DFT (r2SCAN) run on Cu(HSeO3)2 [P21/c] finished: elastic tensor component C44 = 32.4 GPa, elastic tensor component C55 = 14.8 GPa, elastic tensor component C66 = 21.6 GPa, elastic tensor component C15 = 14.5 GPa, elastic tensor component C25 = 11.1 GPa, elastic tensor component C35 = 8.4 GPa
r2SCAN+rVV10 run on rhombohedral Sb(01-15)/cubic AlAs(110) junction finished: d_min (film–substrate) = 2.77 Å, interfacial dipole = -0.619 eV
DFT (r2SCAN) run on SrTlAlTeSe3 [Aem2] finished: wavenumber of the lowest-lying optical phonon at the Brillouin zone centre (negative if imaginary) = 36.15 1/cm
r2SCAN+rVV10 shifted to the HSE06 gap run on ordered Mg0.25Hg0.75Te [I-42m] finished: computed absorption threshold measured from the band-gap energy = 0.04 eV, direct optical absorption onset E_onset at 10 μm⁻¹ = 2.09 eV, α_direct at λ = 589 nm = 10 per μm, ideal solar cell efficiency for a 0.5 μm thick absorber with direct absorption only = 24.7 %
DFT (r2SCAN) run on Ca2Ag3RuO6 [C2/m] finished: hole eff. mass (b direction) = 3.2 m_0, mh at 8° to the (100) plane normal = 3.2 m_0, mh* (8° from c) = 5.4 m_0
r2SCAN+rVV10 run on monolayer SnSe in contact with Au(100) finished: rigid work of separation = 1.03 J/m^2, sheet-to-surface distance = 2.57 Å, contact work function = 5.15 eV, vacuum level with the sheet relative to that without it = -0.827 eV
PBE0-1/3 run on ZnMoO4 [P2/c], V substituting for Zn, 1 in 4 finished: computed largest energy gap near the Fermi level = 2.512 eV, computed E_LUMO − E_HOMO = 1.999 eV, total spin moment per cell = 3 Bohr magnetons, largest local magnetic moment (spin contribution) = 2.112 Bohr magnetons; vs expt.: ZnMoO4 (P2/c): optical gap = 3.17 eV (at an unstated temperature, by optical absorption, on a powder of microcrystals)
DFT (r2SCAN) run on V12Rh3Ga [Pmmm] finished: Vzz(Ga) = -0.39 ×10²¹ V/m², ηQ(Ga) = 0.75, size of the Ga NMR quadrupolar coupling CQ = 1.63 MHz, highest Ga NQR frequency = 0.888 MHz
r2SCAN+rVV10 run on Y2MgTe4 [C2/m] finished: average Y Bader charge = 1.85 e, average Mg Bader charge = 1.64 e, average Te Bader charge = -1.33 e
DFT (r2SCAN) run on Ca2HfZrN4 [P2/m] finished: first moment of the normalized calcium partial phonon density of states = 249 1/cm, first moment of the normalized hafnium partial phonon density of states = 141 1/cm, first moment of the normalized zirconium partial phonon density of states = 204 1/cm, first moment of the normalized nitrogen partial phonon density of states = 458 1/cm
r2SCAN+U+rVV10 run on Co(SO4)2 [C2/m], for T = 300 K finished: thermal-conductivity-weighted median phonon group velocity = 3.2 km s⁻¹
hybrid DFT (HSE06) run on In3Ga4P6As [R3m], +3% biaxial strain in the (0001) plane finished: computed min. direct gap = 1.115 eV, strain energy per atom = 20.73 meV per atom, mean biaxial stress (tension positive) = 4.631 GPa